First-principles data

fluorite-type SrCl₂ [Fm3̄m] (at 3 GPa) was studied in DFT-PBEsol (remark: without LO-TO splitting), where its ω_max(Γ) equals 202 cm^-1.
ScGa₇Al₂O₁₅ [R3̄] was studied in DFT-r2SCAN, where its static dielectric constant for point-charge screening equals 13.9.
HfS [P6̄m2] (constrained to the TiS lattice) was studied in DFT (LDA), where its calculated E_g equals 0.0 eV.
Within DFT-r2SCAN, LiMgPO₄ [I4̄] is found to have an E_f of -2.7 eV per atom.
Mn2Ni4InSn [P4mm] was studied in DFT-r2SCAN, where its E_f equals -0.1 eV per atom.
ThAs [Fm3̄m] was studied in DFT-PBEsol, where its calculated E_g equals 0.0 eV.
ZnSe doped to 10^16.5 atoms/cm³ with nitrogen and to 10^19.7 atoms/cm³ with chlorine (grown at 900 °C, anion share 0) was studied in VASP (PBEsol), where its E_A − E_V equals 0.0820 eV.
Within DFT-PBE, a (010)-oriented surface of WP₂ [Cmc2₁] (11.2 Å thin film) is found to have a near-Fermi-level density of states (DOS, window half-width ≈ 0.2 eV) of 0.381 states/eV per atom.
Mo₂NbCN₂ [P3m1] (constrained to the Ta₂NbCN₂ lattice) was studied in DFT-PBEsol, where its near-Fermi-level density of states (DOS, window half-width ≈ 0.2 eV) equals 0.335 states/eV per atom, its direction-averaged ω_p equals 3.710 eV, its in-plane Drude plasma frequency equals 4.136 eV, its bare c-axis plasma frequency ω_p,c equals 2.662 eV, its direction-averaged resistivity scaling figure of merit (ρ_0λ) equals 14.98 10⁻¹⁶ Ω m² and its resistivity–mean free path product in the basal plane equals 12.70 10⁻¹⁶ Ω m².
Ni₃Sn [P6₃/mmc] was studied in DFT-PBEsol, where its room-temperature resistivity equals 11 μΩ cm. Experimentally, it has a resistivity of 6.5 μΩ cm (single crystal, 300 K, resistivity with current along c).
hcp Re [P63/mmc] (+2.4% biaxial strain in the (0001) plane) was studied in EAM (force field), where its softest optical mode frequency at q = 0 (negative if unstable) equals 134.1 cm^-1.
TiAgIn₂ [P3m1] was studied in TPSS (remark: doubtful: it includes the strain energy of another functional's geometry), where its E_f equals 0.1 eV per atom.
MgZnSe₂ [P3m1] was studied in DFT-HSE06, where its calculated E_g equals 2.8 eV.
Sc₅Pb₃C [P6₃/mcm] was studied in DFT-PBE, where its crystallographic density D_x equals 7.24 g/cm^3, its cohesive energy per atom equals 4.67 eV per atom and its total density of states (TDOS) at E_F equals 0.68 per eV per atom.
Within DFT-r2SCAN, RbOH [Amm2] is found to have a crystallographic density D_x of 3.48 g/cm^3, an E_hull (compound itself excluded from the hull) of 31 meV/atom and a cohesive energy per atom of 3.35 eV per atom. When RbOH (P21/m) is measured, the density is 3.203 g/cm³ (284 K).
Within DFT-PBEsol, silicon-site bismuth (Bi_Si) in zincblende SiGe [F4̄3m] (doped with 6.25% bismuth) is found to have a calculated largest gap near E_F of 0.327 eV and a calculated highest occupied to lowest unoccupied eigenvalue gap of 0.000 eV. Measurements on Si0.5Ge0.5 (alloy, amorphous) find an optical gap of 1.43 eV (film, hydrogenated a-Si,Ge:H, about 50 at.% Ge, magnetron sputtered, Tauc plot).
Within PBEsol, harmonic, CsNdHgSe3 [Cmcm] is found to have an ω_max (PBEsol phonons) of 192 cm^-1, a PBEsol minimum phonon frequency ω_min (negative if imaginary, otherwise set to 0) of 0 cm^-1, a PBEsol frequency of the lowest zone-center optical mode (imaginary given as negative) of 28 cm^-1, a normalized first moment of the Cs partial phonon DOS (PBEsol) of 49 cm^-1, a Cs RMS thermal displacement per Cartesian direction at 298 K from PBEsol of 0.178 Å and a Cs RMS thermal displacement per Cartesian direction at 0 K from PBEsol of 0.0538 Å.
Y₃Mg₄Al₂ [P6̄2m] was studied in DFT-PBE, where its magnetic moment equals 0.0 μB per atom.
Within rVV10, MoW₇ [Im3̄m] is found to have a calculated E_g of 0.0 eV.
Within r²SCAN+rVV10 with independent particles and HSE06's gap, where absorption reaches 1 per μm, CsBr₄Cl [P2₁/m] (remark: by direct transitions alone, 0.30 eV above the indirect gap) is found to have an E(α = 1 μm⁻¹) of 3.47 eV.
SrRh₃B₂ [P6/mmm] was studied in DFT-r2SCAN, where its E_f equals -0.6 eV per atom.
Within optB86b-vdW, NO₂Cl [P2₁] is found to have a crystallographic density D_x of 1.89 g/cm^3.
Mn₆GeSbO₁₂ [R3] was studied in DFT-r2SCAN, where its E_f equals -1.9 eV per atom.
Within DFT-HSE06, hexagonal LiSrPO₄ is found to have a calculated E_g of 6.1 eV.